AlGa3 (No. 139) by DFT (r2SCAN) -> n(Ga 4s) per atom summed over filled states 1.2, occupied Ga 4s band centre relative to E_F -5.38 eV, n(Ga 4p) per atom summed over filled states 1.9, occupied Ga 4p band centre relative to E_F -4.52 eV, n(Al 3p) per atom summed over filled states 1.8, occupied Al 3p band centre relative to E_F -4.88 eV
SmSeO3Cl (101) (No. 62), outermost layer O, subsurface Se by DFT (r2SCAN) -> surface energy σ 0.50 J m⁻²
Ta2VO6 (P42/mnm), +1% biaxial strain in the (001) plane by hybrid DFT (HSE06) (remark: not the ground state) -> net magnetization 0.33 μ_B/atom
UCeK2S4 (No. 10) by r2SCAN+rVV10 -> Ce spin moment magnitude (with SOC) 1.04 μ_B, U spin moment magnitude (with SOC) 2.40 μ_B, total spin magnetic moment with spin-orbit coupling 3.88 μB per formula unit
MoEuO4 (No. 88), temperature: 600 K by DFT (r2SCAN) -> phonon thermal conductivity (κ_ph) 1.8 W/m·K, phonon thermal conductivity of the isotopically pure crystal 1.8 W/m·K, lattice thermal conductivity κ_L for 100 nm grains 1.6 W/m·K, lattice thermal diffusivity α_L 0.66 mm²/s, C_V/V 2.77 MJ/(m³ K), mode-heat-capacity-weighted average anharmonic linewidth as a percentage of frequency 4.8
Ag2KSb2 (No. 12) by r2SCAN+rVV10 -> computed VBM–CBM gap 0.00 eV
BaCu2Si2 (I4/mmm), (110) surface by DFT (r2SCAN) -> surface energy σ 0.78 J m⁻²
SbSBr (No. 12) by rVV10 -> average volume per atom 27.8 Å^3/atom [expt.: SbSBr (Pnma): volume 26.75 Å³/atom (diffraction)]
KBSe3 (Cc) by r2SCAN+rVV10 -> size of the B NMR quadrupolar coupling C_Q 0.303 MHz, highest nuclear quadrupole resonance frequency of boron 0.158 MHz
RbNaPdF6 (P312) by DFT (r2SCAN) -> size of the Na NMR quadrupolar coupling C_Q 2.08 MHz, highest nuclear quadrupole resonance frequency of sodium 1.04 MHz, EFG tensor eigenvalue V_zz for F 21.5 ×10²¹ V/m², EFG asymmetry parameter η at the F site 0.07
Ni7Ge (P-6m2) by rVV10 -> average volume per atom 11.4 Å^3/atom
Ta4Co5As5 (I-4), holes by r2SCAN with spin–orbit coupling (remark: The undoped crystal's own electrons and holes change the coefficient by 10 μV/K or more up to 10¹⁹ per cm³ at 900 K, and the second set's often at heavier doping and lower temperature too. Those values, of which some even have their sign reversed, hang on the gap, and on giving electrons and holes the same relaxation time. r2SCAN usually makes a gap too narrow. HSE06 gives these bands a gap of 1.81 eV; The holes are so heavy that they may hop rather than move in bands, which the calculation assumes) -> S (900 K, doping 1e+18 cm⁻³) -231 μV/K, S (900 K, doping 1e+19 cm⁻³) 630 μV/K, S (900 K, doping 1e+20 cm⁻³) 473 μV/K, S (900 K, doping 1e+21 cm⁻³) 274 μV/K
TlPt2S3 (P-3m1) by r2SCAN with spin–orbit coupling (remark: The undoped crystal's own electrons and holes change the coefficient by 10 μV/K or more up to 10¹⁹ per cm³ at 900 K, and the second set's often at heavier doping and lower temperature too. Those values hang on the gap, and on giving electrons and holes the same relaxation time. r2SCAN usually makes a gap too narrow. HSE06 gives these bands a gap of 1.51 eV) -> intrinsic carrier conc. (T = 600 K) 9.5e+15 cm^-3, intrinsic carrier conc. (T = 900 K) 6.5e+17 cm^-3
PbRb2O3 (No. 36) by r2SCANh -> enthalpy of formation -1.32 eV/atom
SrPd2Au4 (I4/mmm) by DFT (r2SCAN) (remark: metallic, and in good metals electrons carry most of the heat) -> electronic thermal conductivity from the Wiedemann–Franz law at room temperature 51 W/m·K, bulk modulus divided by modulus of rigidity 3.46, longitudinal speed of sound 3.45 km/s, S-wave velocity V_S 1.58 km/s, average sound velocity 1.78 km/s, Debye temperature 198 K, amorphous limit of the lattice thermal conductivity 0.51 W/m·K
TiSc2Na2S6 (No. 12) by DFT (r2SCAN) -> m_h* along b 0.37 m₀, m_h* (∥ a) 0.47 m₀, effective hole mass along the ab-plane normal 14 m₀
Ir2MoHf3 (No. 65) by DFT (LDA) -> density of states within about 0.2 eV of the Fermi energy 0.438 states/eV per atom
Ag3Au4Ga4 (P-1) by DFT (r2SCAN) -> N(E_F) 0.29 per eV per atom
Co2ScSiC (No. 63) by DFT (r2SCAN) -> Sc 3d projected DOS at the Fermi level (states/eV per Sc atom) 0.25, Co 3d projected DOS at the Fermi level (states/eV per Co atom) 0.44, Si 3p projected DOS at the Fermi level (states/eV per Si atom) 0.11, C 2p projected DOS at the Fermi level (states/eV per C atom) 0.15
NbSnVS6 (No. 8) by PBEsol+DMFT -> largest persistent d-electron local moment in the paramagnet 1.502 μ_B, largest instantaneous d-shell magnetic moment 2.169 μ_B
MoWHg2N4 (No. 187) by PBEsol+DMFT -> largest persistent d-electron local moment in the paramagnet 0.101 μ_B, largest instantaneous d-shell magnetic moment 1.672 μ_B, quasiparticle mass enhancement 1/Z 1.030
BaRuSn4 (I4/mcm) by DFT (r2SCAN) -> average volume per atom 28.6 Å^3/atom
LiCsSbCl6 (No. 149) by r2SCAN+rVV10 -> average volume per atom 32.0 Å^3/atom
Sc5Ge3 (P63/mcm), Sb substituting for Sc (8-fold site), 1 in 20 by DFT (r2SCAN) -> cell parameter a 7.996 Å, c lattice constant 5.849 Å, average of the 8 shortest interatomic distances from the doping site 2.957 Å, relative variation of the volume per atom 0.611 %
K2ReI6 (P21/c) by r2SCAN+rVV10 -> average volume per atom 38.3 Å^3/atom [expt.: K2ReI6 (Pc): volume 38.75 Å³/atom (295 K, diffraction)]
LiBiGe3Te5 (R3m) by r2SCAN+rVV10 shifted to the HSE06 gap -> static refractive index n(0) 5.16, ion-clamped dielectric constant 26.6, real part of the complex refractive index at 589 nm 6.33, Δn(λ → ∞) 0.395, birefringence Δn at 589 nm 1.041, lowest photon energy with direct absorption coefficient α_dir ≥ 1 μm⁻¹ 1.23 eV
ZnTeO3 (No. 61) by DFT (r2SCAN) -> distance between the nearest tellurium and oxygen atoms 1.88 Å, distance between the nearest zinc and oxygen atoms 1.97 Å
In3Co (No. 136) by DFT (r2SCAN) -> elastic tensor component C11 152 GPa, elastic tensor component C12 52.9 GPa, elastic tensor component C13 57.1 GPa, elastic tensor component C33 116 GPa, elastic tensor component C44 54.3 GPa, elastic tensor component C66 50.4 GPa
C32H37BrO5 (No. 1) by r2SCAN+rVV10 -> distance to the convex hull 179 meV/atom, atomisation energy per atom 4.81 eV/atom, theoretical density 1.44 g cm⁻³
a-Ti0.8Sr0.2O1.8 on a 4H-SiC substrate by r2SCAN with hybrid band edges (remark: a learned potential made the glass; this method failed a lab check: barrier for electrons) -> conduction band offset ΔE_c (positive if lower in 4H-SiC) -0.282 eV
ScNiLa2O6 (10-1) (No. 14), outermost layer O, subsurface O and O by r2SCAN+U -> perpendicular relaxation of the outermost oxygen atoms away from the slab's central plane -0.36 Å
CrFr2S2 (No. 72) by r2SCAN+rVV10 -> E(VB) − E(VB−1) in the spin channel of the valence-band maximum 0.13 eV